Calculated properties

* BaS₄SnZn (#43), Sn vacancy defect (VSn), crystallographic site 16b, atomic coordinates (0.07, 0.38, 0.29): r2SCAN+rVV10 with HSE06 band edges (remark: further charges may be stable) number of unpaired spins in charge state +2 0.00, number of unpaired spins in charge state 0 0.00, number of unpaired spins in charge state -2 0.00, number of unpaired spins in charge state -3 1, number of unpaired spins in charge state -4 0.00
* Mn₄PtTa (#216): DFT-r2SCAN cell volume per atom 13.7 Å^3/atom
* Cu₄MgZr (#216): WC lowest ω_opt(Γ) (< 0 if imaginary) 128.8 1/cm
* As4SeS3Br4 (Cm): BEEF-vdW ΔH_f -0.38 eV atom⁻¹
* BaAgNiAl5 (C2/m): DFT-PBEsol cell volume per atom 19.1 Å^3/atom
* AsCuO₃ (#51): r2SCAN+rVV10 mean Bader charge on copper atoms 1.17 e, mean Bader charge on arsenic atoms 2.37 e, mean Bader charge on oxygen atoms -1.18 e
* CoGa₃Ti₄ (#25): DFT-r2SCAN titanium 3d occupation number per atom 2.9, centroid of the occupied Ti 3d PDOS (E_F = 0) -1.58 eV, cobalt 3d occupation number per atom 7.8, centroid of the occupied Co 3d PDOS (E_F = 0) -2.34 eV, gallium 4s occupation number per atom 1.1, centroid of the occupied Ga 4s PDOS (E_F = 0) -6.94 eV
* 15R-zinc sulphide (#160), uniaxial [0001] strain of +0.75%: PET-OMat-S (machine-learned potential) cell volume per atom 20.3 Å^3/atom; vs measured: unstrained ZnS (15-layer polytype, R3m): volume 19.85 Å³/atom (diffraction)